Computed values

r²SCAN predicts that cubic RhReTi₂ (space group Fm3̄m) has a density of 10.82 g/cm³, an energy above competing phases of 27 meV/atom, a cohesive energy of 6.31 eV/atom and a states at Fermi level of 0.26 per eV per atom.
r²SCAN predicts that orthorhombic Al₃O₃N (space group Pnma) has a gap slope with pressure of 40.9 meV/GPa, a calculated gap slope with log volume of -9.60 eV, a calculated least direct gap slope with log volume of -9.60 eV and a hydrostatic bulk modulus of 235 GPa.
r²SCAN predicts that NiWO4 (space group P2/c) (remark: not the ground state; without LO-TO splitting) has a highest zone-center phonon of 876 cm⁻¹. In the lab, it shows a highest zone-centre phonon of 887 cm⁻¹ (powder, Raman scattering).
B3LYP gives Cr2O3 (space group R-3c) (remark: the highest of several in any direction) a LO phonon at Γ of 729 cm⁻¹.
r²SCAN predicts that orthorhombic Cu₅Sr₂Si₃ (space group Ibam) has a nearest neighbours (Cu–Si) of 2.39 Å and a nearest neighbours (Sr–Cu) of 3.06 Å.
r²SCAN predicts that tetragonal Sn₂Ca₃ (space group P4₃2₁2) has an energy above hull of 30 meV/atom, a cohesive energy of 3.28 eV/atom, a density of 3.92 g/cm³ and a formation energy with spin-orbit coupling of -0.731 eV/atom.
r²SCAN gives orthorhombic AlAu₃Sr₂ (space group Pmm2) a unscreened plasma energy of free electrons of 4.59 eV, a least unscreened plasma energy over polarisations of 3.77 eV, a lowest plasmon of 8.26 eV, a plasmonic quality −ε1/ε2 at 633 nm of 0.93, a sunlight absorbed by an opaque piece of 34 % and a daylight through a 10 nm film of 47 %.
r²SCAN predicts that Ni8Ru (space group I4/mmm) has a mean Bader basin volume (Ni) of 10.6 Å³ and a mean Bader basin volume (Ru) of 13.8 Å³.